Computed values

Experimentally, HfNi2Sn (Fm-3m) has a volume of 15.19 Å³/atom (diffraction). HSE06 predicts that full-Heusler HfNi2Sn (Fm-3m) has a cell volume per atom of 15.1 Å3/atom.
r²SCAN+rVV10 predicts that C13H10ClNO2 (P-1) has a cell volume per atom of 9.9 Å3/atom.
r2SCAN predicts that Ir2Rh2Co (Immm) has a cell volume per atom of 13.4 Å3/atom.
LDA gives PbGe3 (R3m) a cell volume per atom of 25.5 Å3/atom.
LDA gives Rb2HI (P4/mmm) a cell volume per atom of 39.2 Å3/atom.
r2SCAN gives Al4Mo2YB (I4/mmm) a cell volume per atom of 16.4 Å3/atom.
r2SCAN gives Os4Ga (I4/m) a cell volume per atom of 14.1 Å3/atom.
r2SCAN gives GaIn4N5 (I4/m) (+0.8% [100] uniaxial strain) a cell volume per atom of 12.1 Å3/atom.